Simulation summary

compound & space group & system & expt. & functional & remark & result \\
\hline
monoclinic SnTiS2Se2 & C2/m & freestanding sheet, thickness of 2 layers & - & PBE+D3(BJ) & - & cleaving energy 0.4 J m-2 \\
CuIn5S8 & F-43m & - & - & r2SCAN, of the electrons alone, at long wavelengths & - & optical birefringence 0.000; optical refractive index 2.728 \\
Bi2ScAlO6 & P4/mmm & - & - & DFT-r2SCAN & - & electron band mass 0.19 m_e \\
wurtzite AlN & P63mc & +2.4% biaxial strain in the (0001) plane, other dimensions held & unstrained AlN (adamantine, P63mc): band gap = 6.2 eV (300 K) & DFT-HSE06 & - & calculated smallest valence-to-conduction band gap at the same k-point 4.923 eV \\
rhombohedral CrCdF6 & R-3 & bands: r2scan & - & DFT-r2SCAN & - & frontier d-band width W 0.25 eV; t_max (frontier d bands) 0.027 eV; frontier d-level spread 0.03 eV \\
orthorhombic NbLi3O4 & Fmm2 & - & - & r2SCAN+rVV10 & - & highest zone-centre vibrational wavenumber excluding the longitudinal-optical (LO) shift 702 cm-1 \\
rutile PdO2 & - & double counting: following, kelvin: 600 & - & PBEsol+DMFT at 600 K & - & spectral weight on magnetic ions normalised to the total at the poorer edge of the DMFT energy gap, assigned 0 if there is no gap or a broad band sets it 0.0 % \\
TeCl3F3 & R3 & - & - & r2SCAN+D4 & - & formation enthalpy -1.4 eV atom⁻¹ \\
PdPtIn4 & P4/mmm & - & - & DFT-r2SCAN & - & formation enthalpy -0.5 eV atom⁻¹ \\
tetragonal Mo2ClF5 & I-4m2 & - & - & r2SCAN+U & - & calculated min. direct gap 3.75 eV \\
Rb2Ag2SnTe4 & P2/c & - & - & DFT-HSE06 & - & calculated energy band gap 1.4 eV \\
C15 ZrMo2 & Fd-3m & +2.4% biaxial strain in the (001) plane & - & DFT-PBEsol & - & ab-plane electron-phonon resistivity at 300 K 13.71 micro-ohm cm; phonon contribution to the c-axis resistivity at 300 K 14.07 micro-ohm cm; λ_e-ph 0.297; electron mean free path at 300 K 9.143 nm \\
AlB2-type VB2 & P6/mmm & -0.75% uniaxial strain parallel to [11-20] & - & PET-OMAD-S (machine-learned potential) & - & lowest q = 0 optical phonon frequency ν_opt (minus sign if imaginary) 463.1 cm-1 \\
rhombohedral Al(SeO3)Br·6H2O & R3c & - & - & r2SCAN+rVV10 & - & crystal density 2.46 g/cm3; decomposition energy (negative if stable) 10 meV/atom; E_coh per atom 3.81 eV atom⁻¹ \\
tetragonal TiPbO3 & P4mm & - & volume = 12.67 Å³/atom (158 K, diffraction) & DFT-PBE & doubtful: it relaxed to a cell whose proportions differ from the given one's by over 8% & mean atomic volume 14 Å3/atom \\
orthorhombic W3Ta (010) & Cmmm & 4.5-Å-thick slab & - & DFT-PBEsol & - & average nearest-neighbour interatomic distance 2.601 angstrom; extent of the slab's atomic coordinates along the surface normal 2.341 angstrom; minimum distance between any two atoms 2.543 angstrom \\
hexagonal ordered Hg0.5Zn0.5S & P63mc & - & - & HSE06@PBE & - & calculated smallest valence-to-conduction band gap at the same k-point 1.470 eV \\
orthorhombic Al3CuRh4 & Pmmm & - & - & DFT-r2SCAN & - & K_0 214 GPa \\
tetragonal GaBAs2 & P-4m2 & - & - & DFT-PBEsol & - & hole effective mass (harmonic mean over directions) 0.159 m_e; G_Hill 67.15 GPa; VRH Young's modulus 163.6 GPa; C11 193.1 GPa; C12 29.19 GPa \\
rhombohedral RuCoLa2O6 & R-3 & - & - & r2SCAN+U & - & crystal density 7.17 g/cm3; decomposition energy (negative if stable) 11 meV/atom \\
B2 ThTe & - & - & - & DFT-r2SCAN & - & calculated energy band gap 0.0 eV \\
cubic CdS & F-43m & at a pressure of 2 GPa & CdS (P63mc) at ambient pressure: hole mass = 0.8 m_e (300 K), shear modulus = 15 GPa, Young's modulus = 45 GPa & DFT-PBE & - & hole effective mass (harmonic mean over directions) 0.289 m_e; G_Hill 16.14 GPa; VRH Young's modulus 44.57 GPa; C11 73.97 GPa; C12 56.63 GPa \\
trigonal MoOsKBr6 & P3m1 & - & - & DFT-r2SCAN & - & net spin moment 0.0 Bohr magnetons per atom \\
monoclinic ordered Na0.5Li0.5NO3 & Pc & - & - & DFT-r2SCAN & - & crystal density 2.35 g/cm3; E_coh per atom 3.93 eV atom⁻¹ \\